First-principles data

r2SCAN+rVV10 shifted to the HSE06 gap predicts that AlRb₃P₂ in #72 has a refractive index extrapolated to infinite wavelength of 2.40, an electronic part of the relative permittivity (εel) of 5.77, a refractive index n (λ = 589 nm) of 2.86, a double refraction at long wavelengths of 0.110, a double refraction for 589 nm light of 0.275 and a threshold energy for direct absorption of 1 per micrometer of 1.81 eV.

r²SCAN predicts that TiGe₂O₆ in #15 has a 11 component of the elastic stiffness tensor in Voigt notation of 165 GPa, a 12 component of the elastic stiffness tensor in Voigt notation of 64.6 GPa, a 13 component of the elastic stiffness tensor in Voigt notation of 62.0 GPa, a 22 component of the elastic stiffness tensor in Voigt notation of 155 GPa, a 23 component of the elastic stiffness tensor in Voigt notation of 59.0 GPa and a 33 component of the elastic stiffness tensor in Voigt notation of 169 GPa.

optB88-vdW predicts that AgPtZr₄ in #123 has a near-Fermi-level density of states (DOS, window half-width ≈ 0.4 eV) of 0.668 states/eV per atom.

r²SCAN predicts that LaYbS3 in Cmcm has a log-log slope of magnetic moment versus volume of -0.41 and an incompressibility K of 72.4 GPa.

r²SCAN gives C_O-Li_Ga in β-gallium sesquioxide (remark: C_O–Li_Ga(-1) has rearranged away from the named sites) a transition level (2+/1−) above Ev of 2.50 eV.

LC-ωPBE gives In₃Ru in #136 (on the r2SCAN structure) a calculated bandgap energy of 4.17 eV.

Measurements on Ta4Ag2O11 (R-3c) find a band gap of 3.9 eV (powder). HSE06 predicts that Ta₄Ag₂O₁₁ in #167 has a calculated direct gap Eg^dir of 4.20 eV, a calculated Eg^SOC of 4.10 eV and a calculated spin-orbit-corrected direct band-gap energy of 4.15 eV.

r²SCAN gives CrAl₆Ca₄O₁₆ in #82 a bulk modulus B of 79 GPa.

r²SCAN gives Al₄Co₃Fe in #123 (remark: metallic, and in good metals electrons carry most of the heat) a K/G of 1.37, a speed of sound (longitudinal) of 7.28 km/s, a vt of 4.43 km/s, a Debye velocity of 4.89 km/s, a Debye temperature θD of 642 K and a minimum lattice contribution to the thermal conductivity of 1.7 W m-1 K-1.

r²SCAN gives Ni₅GeSb in #123 a calculated Eg^SOC of 0.00 eV.

r2SCAN + spin-orbit coupling gives electrons in Mg3HfTi2N6 in C2/m (remark: The undoped crystal's own electrons and holes change the coefficient by 10 μV/K or more up to 10¹⁸ per cm³ at 900 K, and the second set's often at heavier doping and lower temperature too. Those values hang on the gap, and on giving electrons and holes the same relaxation time. r2SCAN usually makes a gap too narrow. HSE06 gives these bands a gap of 1.49 eV) a Seebeck coefficient (1e+18 cm⁻³ doping, 300 K) of -513 μV/K, a Seebeck coefficient (1e+19 cm⁻³ doping, 300 K) of -319 μV/K, a Seebeck coefficient (1e+20 cm⁻³ doping, 300 K) of -145 μV/K and a Seebeck coefficient (1e+21 cm⁻³ doping, 300 K) of -40 μV/K.

r2SCAN+rVV10 predicts that SnTe2 in P-3m1 has an interband ε2 at 0.5 eV of 1.8, an interband ε2 at 0.75 eV of 10, an interband ε2 at 1 eV of 17, an interband ε2 at 1.25 eV of 17, an interband ε2 at 1.5 eV of 24 and an interband ε2 at 2 eV of 11.

HSE06 predicts that O_I in Tl₂Rb₃I₅ in #12 (site 2c at 0 0 0.5) (remark: further charges may be stable) has a transition level (1+/1−) above Ev of 1.09 eV and a transition level (1+/1−) below Ec of 2.72 eV.

r²SCAN predicts that BaPdPtIn2 in P4/nmm has a ρλ along the worst axis of 41.7 ×10⁻¹⁶ Ω m².

r2SCAN+rVV10 predicts that UPa₃Rb₄S₁₂ in #229 has a number of electrons in occupied 4p states per Rb atom of 6.0, a centroid of the occupied Rb 4p PDOS (E_VBM = 0) of -10.15 eV, a number of electrons in occupied 6d states per Pa atom of 2.8, a number of electrons in occupied 5f states per Pa atom of 1.7, a centroid of the occupied Pa 5f PDOS (E_VBM = 0) of -1.60 eV and a number of electrons in occupied 6d states per U atom of 2.7.

GGA-PBEsol predicts that zinc-blende beryllium telluride has an average volume per atom of 22.1 Å3/atom.

r²SCAN predicts that AuZrSc in #62 has an absorption cross section per particle volume (C_abs/V) for a small sphere immersed in water, 400 to 700 nm of 15 μm²/μm³ and an absorption cross section per particle volume (C_abs/V) for a small sphere immersed in water, 700 to 1350 nm of 4.8 μm²/μm³.

r²SCAN gives In₅Mg₅Sr₂ in #47 a 450 nm reflectance of 68 %, a 550 nm reflectance of 67 %, a 633 nm reflectance of 69 % and a 650 nm reflectance of 69 %.

r2SCAN with HSE06 band edges predicts that V_Mg in dibarium magnesium disilicate in #15 (in the growth that favours it most) has an E_form (EF at midgap) of 2.30 eV.

r2SCAN+rVV10 predicts that Sb4SeS6 in P2 has an E_form of -0.22 eV/atom.

GGA-PBEsol predicts that Co5Ni in P4/mmm (on the lattice of Rh5Ni) (remark: without LO-TO splitting) has a maximum zone-center phonon frequency (no LO-TO splitting) of 155 cm^-1.

r2SCAN+rVV10 gives C12H18Br6 in P-1 an avg. Bader vol. (C) of 7.8 Å3, an avg. Bader vol. (H) of 5.9 Å3 and an avg. Bader vol. (Br) of 35.6 Å3.

HISS gives the Ni₂Co₂Ru(100) surface in #12 (7.2 Å film) a near-Fermi-level density of states (DOS, window half-width ≈ 0.2 eV) of 0.226 states/eV per atom, a spin polarisation in the vicinity of the Fermi level of 12.70 % and a largest atomic spin magnetic moment of 2.289 μB.

PET-OMat-S (machine-learned potential) predicts that CrV₂TiC₄ in #160 (+1.5% biaxial strain in the (0001) plane, other dimensions held) has a strain energy of 7.919 meV atom⁻¹ and an average in-plane stress (σxx + σyy)/2 (tensile > 0) of 8.915 GPa.

Measurements on unstrained SrHfO3 (cubic perovskite, Pm-3m) find a band gap of 6.1 eV. HSE06 predicts that strontium hafnium oxide in #63 (+1% uniaxial strain along [100]) has a calculated bandgap energy of 4.95 eV.

r²SCAN gives PbThP₂O₈ in #2 an electron effective mass along an axis tilted 19 degrees from [1−10] of 36 m₀ and an electron effective mass along an axis tilted 24 degrees from [11−1] of 41 m₀.

r²SCAN predicts that BiAu₁₀Ba in #47 has a density of states at the Fermi level with spin-orbit coupling of 0.42 per eV per atom.

r²SCAN gives Ag₃Ca₂Sr in #123 a 450 nm reflectance of 53 %, a 550 nm reflectance of 59 %, a 633 nm reflectance of 51 % and a 650 nm reflectance of 50 %.

r2SCAN+U+rVV10 gives VHgBr₃ in #2 a net magnetic moment μ of 0.40 Bohr magnetons per atom.

r2SCAN's bands fitted to HSE06's (with spin-orbit coupling) predicts that thallium arsenic selenide in #198 (temperature: 600, bands: hse06, carriers: holes, doping: 19) has an input bandgap (HSE06+SOC) of 1.41 eV.

r²SCAN predicts that Mo₂Ti₃ in #166 has a unit cell dimension a of 4.494 angstrom, a unit-cell parameter c of 13.90 angstrom, a calculated density of 6.878 g/cm³, a nearest-neighbor distance averaged over all atoms of 2.641 angstrom and a minimum interatomic distance of 2.530 angstrom.

r²SCAN predicts that bismuth sulphide in #159 (+0.8% biaxial strain in the (0001) plane) (remark: doubtful) has a hole effective mass (harmonic mean over directions) of 1.189 m₀.